Values from experiment

Co2VSn (Fm-3m, Z = 4) | measured | unit cell volume 213.8 Å³
Ti5Ga3 (P63/mcm, 16 atoms per cell, diffraction) | measured | unit cell volume 264.8 Å³
HfRhSn (Fe2P type, P-62m, 9 atoms per cell) | measured | unit cell volume 165.9 Å³
CuSiO2(OH)2 (dioptase, R-3, hexagonal axes, Z = 18) | measured | unit cell volume 1457 Å³
ZnV2O4 (spinel, Fd-3m, Z = 8) | measured | unit cell volume 600.4 Å³
Zr3P3Pd4 (Pnma, 40 atoms per cell, 295 K, diffraction) | measured | unit cell volume 625.6 Å³
MnS2 (Pa-3, Z = 4, diffraction) | measured | unit cell volume 225.1 Å³
NiMn2O4 (H1_1 (spinel type), Fd-3m, 56 atoms per cell, diffraction) | measured | unit cell volume 592.7 Å³
C8H10ClN3O2 (P-1, Z = 2, 100 K, diffraction) | measured | unit cell volume 471.8 Å³
NaMgH2C3O7 (P21/c, 56 atoms per cell, 290 K, diffraction) | measured | unit cell volume 633.2 Å³
Ca(OH)2 (P-3m1, 5 atoms per cell) | measured | unit cell volume 54.49 Å³
LiYbP4O12 (C2/c, Z = 4, 293 K, diffraction) | measured | unit cell volume 875 Å³
NdCo4B4 (P42/n, 18 atoms per cell, diffraction) | measured | unit cell volume 191 Å³
Te (trigonal chain structure, P3121, 3 atoms per cell, x-ray diffraction) | measured | unit cell volume 101.7 Å³
Mg3Ni20B6 (C6Cr23 type, Fm-3m, 116 atoms per cell) | measured | unit cell volume 1181 Å³
BeO (P42/mnm, Z = 4, diffraction) | measured | unit cell volume 55.73 Å³
Sr2ZnGe2O7 (P-421m, 24 atoms per cell, 295 K, powder XRD) | measured | unit cell volume 354.1 Å³
SrCu4Sn2 (I4/mcm, Z = 4, single crystal, diffraction) | measured | unit cell volume 521.3 Å³
NdBRh3 (Pm-3m, 5 atoms per cell, polycrystal, powder X-ray diffraction) | measured | unit cell volume 74.81 Å³
Tm5Sb3 (Pnma, 32 atoms per cell, 273 K, diffraction) | measured | unit cell volume 843.8 Å³
Rb2Cr4O13 (P21/c, 76 atoms per cell, diffraction) | measured | unit cell volume 1289 Å³
CeAl2 (MgCu2 (C15) type, Fd-3m, 24 atoms per cell, X-ray diffraction) | measured | unit cell volume 533.4 Å³
MnSe (NaCl type, Fm-3m, 8 atoms per cell) | measured | unit cell volume 162.8 Å³
LaCoPO (P4/nmm, Z = 2, 295 K, powder XRD) | measured | unit cell volume 131.8 Å³